First-principles data

With r2SCAN, we obtain for alpha′-InAg₃ a volume per atom of 18.3 Å³/atom. Experimentally, it has a volume of 17.79 Å³/atom (diffraction).
Calculations on Si₂N₃H₃F₂ (space group Fdd2, orthorhombic) with r2SCAN yield a volume per atom of 10.9 Å³/atom.
With HSE06, we obtain for NaSbF₆ (space group P312, trigonal) a volume per atom of 15.5 Å³/atom. In the lab, NaSbF6 (Fm-3m) shows a volume of 17.13 Å³/atom (diffraction).
Calculations on TiNb3 (space group P4/mmm) with PBE yield a volume per atom of 17.9 Å³/atom.